First-principles data

| crystal | symmetry | system | theory | remark | phonon-limited resistivity at 300 K [μΩ cm] | experiment |
|---|---|---|---|---|---|---|
| fluorite-type CoSi2 | - | - | PBEsol | - | 9.1 | resistivity = 15 μΩ cm (single crystal, 298 K, high residual resistivity from defects) |
| 3R-CaSi2 | R-3m | +2.4% [1-100] uniaxial strain | PBEsol | - | 32.1 | unstrained CaSi2 (3-layer polytype, R-3m): resistivity = 33.2 μΩ cm (polycrystal, 273 K) |
| Ta2Si | I4/mcm | (110) in-plane biaxial strain of +2% | PBEsol | - | 41.8 | unstrained Ta2Si (C16, I4/mcm): resistivity = 124 μΩ cm |
| SrInSn | P6_3mc | - | r2SCAN | - | 60.0 | - |
| Ti2CGe MAX phase | - | ε = +1.5% along [0001], all other strain components zero | PBEsol | - | 16.6 | unstrained Ti2CGe (211 MAX phase, P63/mmc): resistivity = 30 μΩ cm (300 K) |
| epsilon-HfH2 | I4/mmm | +1.6% biaxial strain in the (001) plane | r2SCAN | - | 11.6 | - |
| Al | Fm-3m | +1.6% biaxial strain in the (111) plane, other dimensions held | r2SCAN | - | 2.4 | unstrained Al (Fm-3m): resistivity = 2.655 μΩ cm (293 K, 99.996% purity) |
| Os | P6_3/mmc | +1.6% equibiaxial strain in (0001), other strain components zero | PBEsol | - | 8.2 | unstrained Os (hexagonal close packed, P63/mmc): resistivity = 9.5 μΩ cm (293 K) |
| AgCuAl | P3m1 | - | PBEsol | - | 6.7 | - |
| face-centered cubic Pt | - | - | PBEsol | - | 8.3 | resistivity = 10 μΩ cm (293 K, wire) |
| AgCuIn | F-43m | - | PBEsol | - | 4.9 | - |
| ordered Nb0.5Ta0.5Co3 | P-6m2 | - | PBEsol | - | 11.8 | - |
| Ba2Bi3 | Immm | - | PBEsol | - | 84.0 | - |
| YbNi2P2 | I4/mmm | - | PBEsol | - | 10.1 | - |
| rock-salt ZrC | - | (001) in-plane biaxial strain of +2.25% | r2SCAN | - | 22.0 | unstrained ZrC (Fm-3m): resistivity = 42 μΩ cm (298 K) |
| rutile-type RuO2 | - | at 6 GPa | r2SCAN | - | 30.9 | RuO2 (P42/mnm) at ambient pressure: resistivity = 36.1 μΩ cm (single crystal, 300 K) |
| ordered Mg0.5Hg0.5Pd | P4/mmm | - | PBEsol | - | 4.8 | - |
| PtRu3 | Pmmm | - | PBEsol | - | 10.4 | - |
| NbTa2C3 | P-3m1 | - | PBEsol | - | 17.4 | - |
| W2Nb | P-3m1 | - | PBEsol | - | 3.6 | - |
| NbPtAu | Imm2 | - | PBEsol | - | 21.9 | - |
| NbTaMo | I4mm | with the lattice vectors of NbWMo | PBEsol | - | 8.1 | - |
| Ti2AlC MAX phase | P63/mmc | - | PBEsol | - | 11.3 | resistivity = 22.6 μΩ cm (298 K, electrical conductivity) |
| B2 LuAu | Pm-3m | +3% biaxial strain in the (001) plane | r2SCAN | - | 20.5 | - |
| B1 ZrN | - | (001) in-plane biaxial strain of +2.4% | PBEsol | - | 13.7 | unstrained ZrN (Fm-3m): resistivity = 20 μΩ cm (ceramic) |
| La2NF | R-3m | - | PBEsol | - | 20.8 | - |
| TaHfC2 | P-3m1 | - | PBEsol | - | 33.3 | - |
| ScSbTe | P4/nmm | - | r2SCAN | - | 22.3 | - |
| TiMo | Cmmm | - | PBEsol | - | 16.8 | - |
| Nb4Al2CN | P-3m1 | - | PBEsol | doubtful | 30.2 | - |
| TaSiAs | P4/nmm | - | PBEsol | - | 37.8 | TaSiAs (P4/nmm): resistivity = 398 μΩ cm (nanostructure, 725 nm, 300 K, four-terminal resistance) |
| LiRh3 | Imm2 | - | PBEsol | - | 11.4 | - |